Calculated properties

Within r2SCAN, CaSc3Al8 (P3m1) is found to have a volume of 18.7 Å³/atom. Mg3IrO6 (R-3) (-1% biaxial strain in the (0001) plane) was studied in r2SCAN, where its volume equals 10.7 Å³/atom. osmium diselenide (C2/m) was studied in r2SCAN+rVV10, where its volume equals 21.0 Å³/atom. Experimentally, OsSe2 (Pa-3) has a volume of 17.52 Å³/atom (diffraction). Bi2FeTe5 (P2/m) was studied in r2SCAN+rVV10, where its volume equals 30.6 Å³/atom.